Calculated properties

* carbon dioxide-I: r²SCAN-L computed band gap 7.0 eV
* orthorhombic Cs3VO2S2 [No. 44]: HSE06 hybrid DFT computed band gap 3.5 eV
* triclinic C22H15Br2O6P [No. 1]: MGGAC computed band gap 3.8 eV
* LaScS2 [P4/mmm], on the lattice of LaYS2: HSE06 hybrid DFT computed band gap 0.0 eV
* triclinic Bi2SnO6 [No. 2]: HSE06 hybrid DFT computed band gap 1.9 eV
* orthorhombic La2PtAgZn4 [No. 38]: HSE12 computed band gap 0.0 eV
* rhombohedral yttrium nickelate (YNiO3) [No. 167], in the unit cell of LaNiO3: DFT (PBEsol) computed band gap 0.0 eV
* Sc5Mg2Cu2In [P4/mbm]: r2SCAN meta-GGA computed band gap 0.0 eV
* monoclinic Mg4Te2I3Br [No. 8]: evGW0@r²SCAN computed band gap 2.9 eV
* tetragonal SrCaSb [No. 139], pressure: 4 GPa: vdW-DF-C09 computed band gap 0.0 eV
* rhombohedral RbMoBr6 [No. 166]: HSE06 hybrid DFT computed band gap 1.0 eV
* tetragonal ZrTi2Mo [No. 123]: r2SCAN meta-GGA computed band gap 0.0 eV
* orthorhombic bismuth telluride (Bi2Te3) [No. 42]: HSE06+D3(BJ) computed band gap 0.8 eV [experiment: Bi2Te3 (rhombohedral tetradymite, R-3m): band gap = 0.13 eV (earlier experiments)]
* monoclinic Mo2WRu4Co [No. 12], pressure: 10 GPa: OFR2 computed band gap 0.0 eV
* cubic PtGeTe [No. 198]: HSE06 hybrid DFT computed band gap 0.5 eV
* BiTaSeS2 [Pma2]: HSE06 hybrid DFT computed band gap 0.0 eV
* BN [Fm-3m]: B1WC computed band gap 2.5 eV [experiment: BN (hexagonal, P63/mmc): band gap = 5.97 eV (bulk)]
* trigonal Sr3ZrTi2O9 [No. 164]: HSE06 hybrid DFT computed band gap 3.7 eV
* Ni3Co [P63/mmc], +1.2% biaxial strain in the (0001) plane: HISS computed band gap 0.0 eV
* orthorhombic Ba3Pt2Zn2 [No. 71]: r2SCAN meta-GGA computed band gap 0.0 eV
* SeO2 [Pmc21], +1.5% biaxial strain in the (100) plane: rev-vdW-DF2 (remark: doubtful: it relaxed to a cell whose proportions differ from the given one's by over 8%) computed band gap 3.5 eV
* Gd3BiO7 [P-1]: HSE06 hybrid DFT computed band gap 2.9 eV
* monoclinic Ag3P11 [No. 8]: revTPSS computed band gap 0.8 eV
* WGe [P213]: HSE06 hybrid DFT computed band gap 0.0 eV
* hexagonal Sr2Au2SbAs [No. 187]: HSE06 hybrid DFT computed band gap 0.0 eV
* hexagonal lanthanum oxide [No. 164]: RPBE computed band gap 3.9 eV [experiment: band gap = 5.5 eV (optical edge)]
* tetragonal cesium lead iodide (CsPbI3) [No. 140]: HSE06 hybrid DFT computed band gap 2.1 eV
* Y4Te3S [Cmmm]: HSE06 hybrid DFT computed band gap 0.0 eV
* hexagonal V5Ge3C [No. 193]: r2SCAN meta-GGA computed band gap 0.0 eV
* β-tungsten diphosphide, shear strain of +3.6% between the [100] and [001] directions: HSE06 hybrid DFT computed band gap 0.0 eV [experiment: unstrained WP2 (Cmc21): band gap = 0 eV (a metal, no gap)]
* tetragonal LaYAl2O6 [No. 123], SL with (m, n) = (1, 1): evGW0@r²SCAN computed band gap 5.0 eV
* monoclinic Bi4Mg3Te9 [No. 12]: r²SCAN+rVV10 computed band gap 0.8 eV